formula  space group  system  method  result  measured
scandium oxide (Sc₄O₅)  No. 87  -  r²SCAN  unit cell dimension a 6.947 Å; lattice parameter c 4.335 Å  -
sodium silver antimonide (Na₃Ag₃Sb₂)  No. 166  -  HSE  unit cell dimension a 5.774 Å; lattice parameter c 22.02 Å; theoretical density 4.983 g/cm3; average distance from each atom to its closest neighbor 2.969 Å; average distance d_avg from Sb to the 3 nearest atoms 2.735 Å  -
α-stannous selenide  -  uniaxial strain ε = -0.8% along [100]  r²SCAN+rVV10  unit cell dimension a 11.48 Å; b-axis lattice constant 4.124 Å; lattice parameter c 4.592 Å; theoretical density 6.038 g/cm3; average distance from each atom to its closest neighbor 2.752 Å; shortest Se nearest-neighbour distance 2.752 Å  SnSe (orthorhombic Pnma layered): a = 11.48, b = 4.15, c = 4.43 Å (ceramic, 300 K, Pnma setting, XRD, on the paper's own axes); unstrained SnSe (orthorhombic, Pnma): density = 6.19 g/cm³
intermetallic Pd₈Sn₃  No. 12  uniaxial strain ε = +1.5% along [100]  r²SCAN  unit cell dimension a 8.742 Å; b-axis lattice constant 4.000 Å; lattice parameter c 10.71 Å; theoretical density 11.20 g/cm3; average distance from each atom to its closest neighbor 2.747 Å; shortest Pd nearest-neighbour distance 2.718 Å  -
intermetallic WCu₄Al₃  No. 123  -  r²SCAN  unit cell dimension a 2.784 Å; lattice parameter c 13.42 Å; theoretical density 8.286 g/cm3; average distance from each atom to its closest neighbor 2.557 Å  -
iron indium boride (Fe₃In₂B₂)  No. 65  non-spin-polarized  GGA-PBEsol  unit cell dimension a 2.916 Å; b-axis lattice constant 19.23 Å; lattice parameter c 2.847 Å; theoretical density 8.710 g/cm3; average distance from each atom to its closest neighbor 2.225 Å  -
chalcopyrite magnesium germanium diphosphide  -  P = 1.5 GPa  HSE  unit cell dimension a 5.723 Å; lattice parameter c 10.51 Å; theoretical density 3.065 g/cm3; average distance from each atom to its closest neighbor 2.366 Å; shortest P nearest-neighbour distance 2.315 Å; longest P bond length in the first coordination shell 2.518 Å  MgGeP2 (sphalerite, F-43m) at ambient pressure: density = 2.92 g/cm³ (298 K, X-ray)
intermetallic CuAl₅  No. 123  -  r²SCAN  unit cell dimension a 2.820 Å; lattice parameter c 11.33 Å; theoretical density 3.655 g/cm3; average distance from each atom to its closest neighbor 2.701 Å; minimum distance between any two atoms 2.589 Å  -
H6InGaN2F6  Cm  +1% biaxial strain in the (001) plane  r²SCAN  unit cell dimension a 9.828 Å; b-axis lattice constant 5.750 Å; lattice parameter c 5.652 Å; theoretical density 3.458 g/cm3; average distance from each atom to its closest neighbor 1.471 Å; shortest H nearest-neighbour distance 1.021 Å  -
indium gallium arsenide (In₅GaAs₆)  No. 156  substitutional P on the As site (P_As) (site 6 of 6), 1/18 substitution  r²SCAN  unit cell dimension a 4.249 Å; lattice parameter c 21.02 Å; average of the 4 shortest interatomic distances from the doping site 2.563 Å; change in cell volume per atom -0.662 %  -
arsenic anhydride (As₂O₅)  No. 19  -  r²SCAN+D4  unit cell dimension a 4.636 Å; b-axis lattice constant 8.417 Å; lattice parameter c 8.678 Å  a = 4.626, b = 8.449, c = 8.646 Å (diffraction, on the paper's own axes)
Ag3Te2  P2  Au substituting for Ag (10-fold site), 1 in 18  r²SCAN  unit cell dimension a 4.354 Å; b-axis lattice constant 6.660 Å; lattice parameter c 4.321 Å; average of the 10 shortest interatomic distances from the doping site 2.973 Å; change in cell volume per atom -0.057 %  -
SmRh2  Fd-3m  -  OFR2  unit cell dimension a 7.514 Å  a = 7.505 Å (diffraction)
hafnium tantalum niobium nitride (Hf₄TaNb₃N₈)  No. 6  -  r²SCAN  unit cell dimension a 7.616 Å; b-axis lattice constant 3.054 Å; lattice parameter c 7.651 Å  -
orthorhombic SrCuO₂  -  substitutional Re on the Cu site (Re_Cu), 1/8 substitution  r²SCAN  unit cell dimension a 3.611 Å; b-axis lattice constant 16.31 Å; lattice parameter c 3.983 Å; average of the 4 shortest interatomic distances from the doping site 1.887 Å; change in cell volume per atom 2.910 %  -
zinc antimonate (ZnSb₂O₆)  No. 136  -  DFT-LDA  unit cell dimension a 4.641 Å; lattice parameter c 9.260 Å  a = 4.66, c = 9.24 Å (tetragonal)